First-principles data

[r²SCAN+U] monoclinic VZr2NaF11 (#12): total magnetic moment per atom = 0.00 μB/atom
[DFT (r2SCAN)] chalcopyrite AgAlSe2 (I-42d): lowest ω_opt(Γ) (< 0 if imaginary) = 27.74 1/cm, relative permittivity εr (electronic contribution, averaged over directions) = 6.099, direction-averaged n(0) = 2.470; vs observed: refractive index 2.47 (chalcopyrite)
[r²SCAN+U] monoclinic CrB2F8 (#15) (remark: without LO-TO splitting): highest Γ-point phonon frequency = 1221 1/cm
[r²SCAN+DMFT at 600 K with J = 0.44 eV and a fixed double counting, paramagnetic] pyrite-type CoTe2, j: 0.44, double counting: fixed, bands: r2scan, kelvin: 600: PM-state E_gap (DMFT) = 0.0 eV, largest PM-state long-lived site magnetic moment along one axis calculated with DMFT = 0.34 Bohr magnetons, largest DMFT instantaneous on-site magnetic moment (z component) = 1.30 Bohr magnetons; vs observed: CoTe2 (Pnnm): band gap 0 eV (a metal, no gap)
[r²SCAN+rVV10 with HSE06 band edges] Bi2Se2S (Pnma), N on Se's site, site 4c at 0.22 0.25 0.3, in the growth that favours it most: defect formation energy E^f for a mid-gap Fermi level = 2.91 eV
[DFT (r2SCAN)] Ca3LaGa4 (P4/mmm): imaginary part of the interband dielectric function at 3 eV = 8.7, imaginary part of the interband dielectric function at 5 eV = 4.2
[DFT (r2SCAN)] tetragonal Sn3Rh4La2Ge (#115): imaginary part of the interband dielectric function at 3 eV = 8.9, imaginary part of the interband dielectric function at 5 eV = 7.4
[DFT (r2SCAN)] monoclinic TiHfO4 (#13), at 600 K: median phonon MFP for thermal transport = 4.2 nm, median vg (heat carriers) = 3.0 km/s, median phonon scattering time for heat-carrying modes = 1.6 ps
[DFT (r2SCAN)] orthorhombic Pt3Ru3Ta2 (#47): real part ε1 of the complex permittivity for 633 nm light = 19, imaginary part of the dielectric function at 633 nm = 39
[DFT (PBEsol)] tetragonal AlCd2AgTe4 (#121): G_VRH = 15.56 GPa, VRH Young's modulus = 41.90 GPa, elastic stiffness constant C11 = 58.89 GPa, elastic stiffness constant C12 = 38.60 GPa, elastic stiffness constant C13 = 39.14 GPa
[r²SCAN+rVV10 with HSE06 band edges] orthorhombic Y2BaTe4 (#62), Mg incorporated on the Y sublattice, site 4c at 0.06 0.25 0.39: (0/-) level relative to the valence band maximum = 0.03 eV, (0/-) level's depth below the conduction band minimum = 1.38 eV
[DFT (PBEsol)] chalcopyrite CdGeAs2 (#122), Pt incorporated on the Ge sublattice, 1 in 8: substitutional energy = 0.76 eV
[DFT (r2SCAN)] RbReF8 (P4/nmm): m*_DOS (electrons) = 20 m0, effective density of states for electrons at T = 300 K = 2.3e+21 cm^-3, energy separation to the next conduction band = 0.00 eV, effective mass (holes) = 31 m0, mdh* = 23 m0, effective DOS Nv (T = 300 K) = 2.7e+21 cm^-3
[BLYP] orthorhombic NiLaC2 (#38): P-wave velocity = 5.71 km/s, transverse elastic wave velocity = 3.25 km/s, θ_Debye = 436 K; vs observed: Debye temperature 450 K (orthorhombic Amm2, ceramic, calorimetric, specific heat)
[DFT (r2SCAN)] thortveitite-type Sc2Ge2O7 (#12): theoretical electronic band gap = 5.07 eV
[r²SCAN+rVV10] monoclinic Al5LiSb4Te2(100) surface (#8): surface formation energy = 0.60 J/m^2
[DFT (r2SCAN)] Ni6CuZn2 (C2/m): C11 = 299 GPa, C12 = 159 GPa, C13 = 111 GPa, C22 = 252 GPa, C23 = 160 GPa, C33 = 301 GPa
[hybrid DFT (HSE06)] trigonal In2Sc4O9 (#165), Mg incorporated on the Sc sublattice, site 4d at 1/3 2/3 0.31 (remark: further charges may be stable): (0/-) level relative to the valence band maximum = 0.67 eV, (0/-) level's depth below the conduction band minimum = 4.76 eV
[DFT (r2SCAN)] cubic W4AlSe8 (#216): shear modulus G = 52.9 GPa, tensile modulus = 133 GPa, Poisson's ratio ν = 0.26, mass density = 8.63 g/cc, bulk modulus of elasticity = 91.3 GPa, universal anisotropy factor AU = 0.12
[DFT (r2SCAN)] LaGe/Ge(001) metal-semiconductor junction: interfacial energy = 0.29 J/m^2
[DFT (r2SCAN)] Ca2NiN2 (I4/mmm), at 600 K: frequency at which the normalised accumulated lattice thermal conductivity reaches 50% = 112 1/cm, frequency at which the normalised accumulated lattice thermal conductivity reaches 90% = 229 1/cm
[r²SCAN+U ΔSCF, scaled to measurement] LaOBr (P4/nmm): E_abs(Ce³⁺, lowest 4f→5d) = 3.52 eV, Eem(Ce³⁺, 5d → 4f) = 3.08 eV
[DFT (PBEsol)] tetragonal Al4GaN2P3 (#119): average volume per atom = 15.7 A^3/atom
[DFT (r2SCAN)] Rh3Zn (C2/m): bulk resistivity times mean free path along the axis where the product is largest = 13.5 ×10⁻¹⁶ Ω m²